Calculated properties

r²SCAN predicts that ordered Sc₀.₈₇₅In₀.₁₂₅N [No. 139] has a lowest optical phonon frequency at Γ (imaginary shown as negative) of 143.1 cm^-1, an isotropic average of the lattice thermal conductivity tensor at room temperature of 18.43 W m⁻¹ K⁻¹, a lattice thermal conductivity perpendicular to the c axis at room temperature of 19.78 W m⁻¹ K⁻¹, a c-axis phonon thermal conductivity κ_ph at room temperature of 15.74 W m⁻¹ K⁻¹ and a direction-averaged lattice contribution to the thermal conductivity at room temperature with every element isotopically pure of 18.45 W m⁻¹ K⁻¹.
PET-OMat-S (machine-learned potential) predicts that calcium nickel platinum nitride (Ca₂NiPtN) [No. 123] has a lowest optical phonon frequency at Γ (imaginary shown as negative) of 58.15 cm^-1.
r²SCAN predicts that chalcopyrite magnesium silicon arsenide (at 2 gigapascals) has a lowest optical phonon frequency at Γ (imaginary shown as negative) of 82.08 cm^-1, a mean electronic dielectric constant ε_∞ of 8.605 and a static refractive index n(0) averaged over directions of 2.933.
GGA-PBEsol predicts that magnesium cadmium mercury sulfide (Mg₂CdHg₄S₇) [No. 160] has a lowest optical phonon frequency at Γ (imaginary shown as negative) of 16.95 cm^-1.
GGA-PBEsol gives BaCu2O2 [I41/amd] (+4.5% shear strain between [001] and [100]) a lowest optical phonon frequency at Γ (imaginary shown as negative) of 45.88 cm^-1.
r²SCAN predicts that SrHfV2O8 [C2/m] (-0.75% uniaxial strain along [001]) has a lowest optical phonon frequency at Γ (imaginary shown as negative) of 37.21 cm^-1, a mean electronic dielectric constant ε_∞ of 3.610 and a static refractive index n(0) averaged over directions of 1.900.
GGA-PBEsol gives Mn₂CoSn intermetallic [No. 216] ([111] axis strained uniaxially by -2.4%) (remark: doubtful) a lowest optical phonon frequency at Γ (imaginary shown as negative) of 192.3 cm^-1.
MACE-MPA-0 (machine-learned potential) gives Hg₃Be₂S₄Se [No. 44] a lowest optical phonon frequency at Γ (imaginary shown as negative) of 11.75 cm^-1.
GGA-PBEsol gives CdSb2 [P43212] a lowest optical phonon frequency at Γ (imaginary shown as negative) of 20.75 cm^-1.
r²SCAN predicts that C15 V₂Ta ([110] axis strained uniaxially by -1%) has a lowest optical phonon frequency at Γ (imaginary shown as negative) of 146.6 cm^-1.
GGA-PBEsol predicts that CuPt₄Al₅ intermetallic [No. 83] has a lowest optical phonon frequency at Γ (imaginary shown as negative) of 56.56 cm^-1.
r2SCAN+D3(BJ) gives antimonselite (antimony selenide) (+2% axial strain along [001] at fixed cross-section) a lowest optical phonon frequency at Γ (imaginary shown as negative) of 17.05 cm^-1.
r²SCAN predicts that ordered Zn₀.₅Cd₀.₅S₀.₅Se₀.₅ [No. 8] (at 0.5 gigapascals) has a lowest optical phonon frequency at Γ (imaginary shown as negative) of 40.39 cm^-1, a mean electronic dielectric constant ε_∞ of 5.880 and a static refractive index n(0) averaged over directions of 2.425.
GFN1-xTB (tight binding) predicts that Ge₆SiC [No. 156] (-1.5% isotropic strain within the (0001) plane) has a lowest optical phonon frequency at Γ (imaginary shown as negative) of 44.01 cm^-1.
PET-OMat-S (machine-learned potential) gives Pb2Sn2SSe3 [Pmm2] (+1.5% uniaxial strain along [010]) a lowest optical phonon frequency at Γ (imaginary shown as negative) of -97.85 cm^-1.
GGA-PBEsol predicts that BaPdPb₃ intermetallic [No. 107] has a lowest optical phonon frequency at Γ (imaginary shown as negative) of 44.53 cm^-1.
SevenNet-l3i5 (machine-learned potential) gives RbK2TlBr4 [P2/m] (on the lattice of RbK2TlCl4) a lowest optical phonon frequency at Γ (imaginary shown as negative) of 22.27 cm^-1.
GGA-PBEsol gives CaF₂ (calcium fluoride) [No. 136] a lowest optical phonon frequency at Γ (imaginary shown as negative) of 50.01 cm^-1.
In experiments on unstrained AlP (sphalerite, F-43m), the electronic permittivity is 7.5 (derived from refractive index measurements). In experiments on unstrained AlP (zincblende, F-43m), the refractive index is 3 (300 K). SG4 gives AlP (aluminum phosphide) [No. 136] (under biaxial strain of +3% in the (100) plane, other dimensions fixed) a lowest optical phonon frequency at Γ (imaginary shown as negative) of 61.79 cm^-1, a mean electronic dielectric constant ε_∞ of 8.258 and a static refractive index n(0) averaged over directions of 2.874.
Experimentally, unstrained TeO2 (P41212) has a refractive index of 2.26 (at 633 nm). Experimentally, unstrained TeO2 (alpha, tetragonal paratellurite, P41212) has an electronic permittivity of 5.38 (single crystal, along c, 300 K, FT-IR reflectance). r²SCAN gives alpha-tellurium dioxide ([100] axis strained uniaxially by -1.2%) a lowest optical phonon frequency at Γ (imaginary shown as negative) of 57.28 cm^-1, a mean electronic dielectric constant ε_∞ of 5.007 and a static refractive index n(0) averaged over directions of 2.238.
HSE predicts that Y3S2 [R-3m] has a lowest optical phonon frequency at Γ (imaginary shown as negative) of 98.62 cm^-1.
CHGNet 0.3.0 (machine-learned potential) gives AlB2-type magnesium diboride (+1.5% shear, axes [11̄00] and [112̄0]) a lowest optical phonon frequency at Γ (imaginary shown as negative) of 214.7 cm^-1.
LDA gives MgScPtCu intermetallic [No. 216] a lowest optical phonon frequency at Γ (imaginary shown as negative) of 95.69 cm^-1.
GGA-PBEsol predicts that Cs2ScAlTe4 [C2] has a lowest optical phonon frequency at Γ (imaginary shown as negative) of 26.21 cm^-1, a mean electronic dielectric constant ε_∞ of 5.089 and a static refractive index n(0) averaged over directions of 2.256.